Calculated properties

r2SCAN meta-GGA gives Ac<sub>2</sub>AlN<sub>3</sub> [Cmce, orthorhombic] an energy above the convex hull of 0.0 meV per atom, a cohesive energy E<sub>c</sub> of 5.61 eV per atom, a mass per unit volume of 8.54 g/cm^3 and a spin-orbit-corrected formation energy per atom of -1.442 eV per atom.
r2SCAN meta-GGA gives the Zn-N pair (Zn<sub>Ga</sub>–N<sub>O</sub>) in indium gallium zinc oxide [P2/m, monoclinic] (ordered alloy structure) (remark: the host may rearrange around N_O–Zn_Ga(+2)) a metastable (2+/+) charge transition level above the VBM of 0.73 eV.
DFT (PBEsol) gives Sn2Mn2Y [I4/mmm] (remark: not the ground state) a density of states within about 0.2 eV of the Fermi energy of 0.659 states/eV per atom, a spin polarisation in the vicinity of the Fermi level of -23.22 % and a maximum local spin moment of 2.488 μ_B.
r²SCAN+rVV10 gives CsPtS<sub>2</sub> [Cmcm, orthorhombic] a principal EFG component V<sub>zz</sub> at the Cs site of -5.43 ×10²¹ V/m², an EFG asymmetry (Cs) of 0.20, a modulus of the cesium nuclear quadrupole coupling e²Qq/h of 0.450 MHz, a highest pure quadrupole resonance frequency of cesium of 0.096 MHz, a principal EFG component V<sub>zz</sub> at the S site of 3.81 ×10²¹ V/m² and an EFG asymmetry (S) of 0.02.
PBE0 predicts that the Ga-C pair (Ga<sub>i</sub>–C<sub>O</sub>) in beta-gallium sesquioxide (remark: C_O–Ga_i(+7) may not be converged; C_O–Ga_i(+6) may not be converged) has a (7+/6+) charge transition level above the VBM of 1.95 eV.
r²SCAN+rVV10 gives C<sub>16</sub>H<sub>10</sub>O<sub>10</sub>Zn<sub>2</sub> [P-1, triclinic] an electron effective mass m* (in-plane) of 6.1 m0, a DOS effective mass m<sub>d</sub>* of the conduction band of 8.4 m0, a N<sub>C</sub> (300 K) of 6.1e+20 cm⁻³, a gap to the next-higher conduction band of 0.49 eV, an effective mass of holes of 4.2 m0 and a hole mass m<sub>h</sub> along the layers of 2.8 m0.
r2SCAN meta-GGA gives Y<sub>2</sub>Co<sub>5</sub>B<sub>2</sub> [Cmcm, orthorhombic] a formation energy from the elements of -0.28 eV per atom.
r2SCAN meta-GGA predicts that HfNb3S6 [P6322] has a Fermi-level density of states g(E<sub>F</sub>) in the presence of SOC of 0.38 per eV per atom and an E<sub>coh</sub> (SOC) of 5.70 eV per atom.
r2SCAN meta-GGA gives barium nitridoborate [P2<sub>1</sub>2<sub>1</sub>2<sub>1</sub>, orthorhombic] a B/G of 2.59, a compressional wave velocity of 4.39 km s⁻¹, a transverse elastic wave velocity v<sub>t</sub> of 2.22 km s⁻¹, a mean acoustic wave velocity of 2.49 km s⁻¹, a Debye temperature (Θ<sub>D</sub>) of 276 K and an amorphous limit of the lattice thermal conductivity of 0.68 W/(m·K).
r2SCAN meta-GGA predicts that YTiGe [I4/mmm] has a principal EFG component V<sub>zz</sub> at the Ge site of 0.64 ×10²¹ V/m², an EFG asymmetry (Ge) of 0.00, a modulus of the germanium nuclear quadrupole coupling e²Qq/h of 3.02 MHz and a highest pure quadrupole resonance frequency of germanium of 0.503 MHz.
r2SCAN meta-GGA predicts that Ni<sub>2</sub>GaP [P2<sub>1</sub>/c, monoclinic] has a ρλ product along the least favorable axis of 20.3 ×10⁻¹⁶ Ω m².
r2SCAN meta-GGA predicts that BaCaSn [Pnma] has a mass per unit volume of 4.30 g/cm^3, a ΔE vs. competing phases of -58 meV per atom and a cohesive energy E<sub>c</sub> of 3.29 eV per atom.
r²SCAN+U predicts that Ca2Mn2O5 [Cm] has a calcium 3d density of states at the Fermi energy per eV per calcium atom of 0.003, a manganese 3d density of states at the Fermi energy per eV per manganese atom of 0.15 and an oxygen 2p density of states at the Fermi energy per eV per oxygen atom of 0.048.
r²SCAN+rVV10 gives a Ni<sub>3</sub>S<sub>2</sub>(10-11) [R32]/Sr<sub>3</sub>P<sub>4</sub>(100) [Fdd2] junction, fit 3 (remark: this method failed a lab check: work of separation) a work of separation of 1.31 J m⁻².
PET-OMat-S (machine-learned potential) predicts that SrAgSi [P6<sub>3</sub>/mmc, hexagonal] has a mean atomic volume of 25.5 Å3/atom.
r2SCAN meta-GGA predicts that Ir6Pd2B8Br3 [P-1] has a mass per unit volume of 7.85 g/cm^3, a ΔE vs. competing phases of 100 meV per atom, a cohesive energy E<sub>c</sub> of 5.73 eV per atom and a density of states at the Fermi level of 0.12 per eV per atom.
rVV10 gives LaFI2 [P63/mmc] a lowest Γ-point phonon frequency excluding acoustic modes (imaginary reported as negative) of 17.68 cm^-1.
r²SCAN with HSE06 band edges gives Al on Zn's site in wurtzite ZnS [P63mc] a (+/0) charge transition level above the VBM of 3.40 eV and a (+/0) charge transition level below the CBM of 0.04 eV. In the lab, ZnS (phase not stated) shows a defect level below the conduction band of 0.1 eV (for Al, donor, Al on Zn site).
LDA+U predicts that Ca<sub>2</sub>CuO<sub>2</sub>Cl [R-3m, rhombohedral] has a calculated minimum direct band gap of 3.418 eV.
r²SCAN+U gives gillespite-type CaCrSi<sub>4</sub>O<sub>10</sub> a mean atomic volume of 12.9 Å3/atom. In experiments on it, the volume is 12.86 Å³/atom (diffraction).
r2SCAN meta-GGA predicts that Ca<sub>2</sub>PtAu<sub>3</sub>Sn<sub>4</sub> [P-4m2, tetragonal] has a position of the reflectivity dip of 450 nm and a R<sub>min</sub> at the reflectivity dip of 46 %.
DFT (PBEsol) predicts that V<sub>3</sub>C<sub>2</sub>N [Immm, orthorhombic] (+1.5% biaxial strain in (001), no Poisson relaxation) has a lowest Γ-point phonon frequency excluding acoustic modes (imaginary reported as negative) of 64.36 cm^-1.
r²SCAN+rVV10 predicts that Cs2Sr2NpS6 [C2/m] has a splitting between the top valence band and the next same-spin band of 0.06 eV.
BEEF-vdW predicts that Mn2Al3Si3O11(OH)3 [P21/m] has a site-resolved spin magnetic moment of Mn of 4.25 μ_B.
optB86b-vdW+U predicts that SrEuCu<sub>2</sub>As<sub>2</sub> [P-3m1, trigonal] (lattice parameters set to SrCaCu<sub>2</sub>As<sub>2</sub> values) has a calculated bandgap of 0.00 eV.
r2SCAN meta-GGA gives Ca7Au3 [P63mc] an electronic DOS at the Fermi energy of 0.64 per eV per atom.
r2SCAN meta-GGA gives Zr4Fe4Si7 [I4/mmm] a formation energy from the elements of -0.67 eV per atom.
DFT (PBEsol) predicts that the (101) surface of HfV2Ga4 [I4/mmm] (16.0 Å film) has a workfunction of 4.68 eV.
r2SCAN meta-GGA predicts that Fe<sub>5</sub>Pd [Cmmm, orthorhombic] has an electronic DOS at the Fermi energy of 0.58 per eV per atom.
r2SCAN meta-GGA gives the (112) facet of LaNiPdP<sub>2</sub> [P4/nmm, tetragonal] (non-spin-polarized) a workfunction of 3.86 eV.
r2SCAN meta-GGA predicts that Rb<sub>2</sub>BaPt<sub>2</sub>(CN)<sub>8</sub> [P4/mmm, tetragonal] has an effective hole mass along the crystallographic c axis of 0.26 m0.
r2SCAN meta-GGA gives MoCu3 [Pm-3m] (remark: not the ground state) a net spin moment of 0.54 μB/atom.